Computed values

Na3Mn2CrTe6 (C2/m) by r²SCAN+rVV10 → volume 26.4 Å³ per atom
C22H24S2 (P-1) by r²SCAN+rVV10 → volume 9.1 Å³ per atom [measured: volume = 9.79 Å³/atom (300 K, diffraction)]